At the r²SCAN level, Ba2PI (R-3m) shows a mean atomic volume of 41 Å3/atom.
At the r2SCAN+rVV10 level, Rb2SnPo5 (#140) shows a mean atomic volume of 39 Å3/atom.
According to GGA-PBE, CsScO2 (#186) has a mean atomic volume of 24 Å3/atom.
At the r²SCAN level, Cs2GdAlO4 (#82) shows a mean atomic volume of 20 Å3/atom.
At the WC level, tetragonal MgF2 shows a mean atomic volume of 11 Å3/atom. In the lab, MgF2 (P42/mnm) shows a volume of 10.87 Å³/atom (diffraction).
According to vdW-DF, MgO (#225) (+1% biaxial strain in the (110) plane) has a mean atomic volume of 10 Å3/atom. Experimentally, unstrained MgO (Fm-3m) has a volume of 9.34 Å³/atom (296 K, diffraction).
According to r²SCAN, KCuCd3S4 (#8) has a mean atomic volume of 24 Å3/atom.
At the HSE level, KSbO3 (#227) shows a mean atomic volume of 14 Å3/atom. When KSbO3 (R-3) is measured, the volume is 15.11 Å³/atom (diffraction).
At the GGA-PBEsol level, Hf2Ge (I4/mcm) (-0.75% biaxial strain in the (001) plane) shows a mean atomic volume of 19 Å3/atom.
According to r²SCAN, La2ZnIrO6 (#14) has a mean atomic volume of 13 Å3/atom.
According to r²SCAN, half-Heusler HfPdSn has a mean atomic volume of 21 Å3/atom. As measured, it has a volume of 20.83 Å³/atom (diffraction).
According to r²SCAN, ScRh2Ge (#139) has a mean atomic volume of 15 Å3/atom.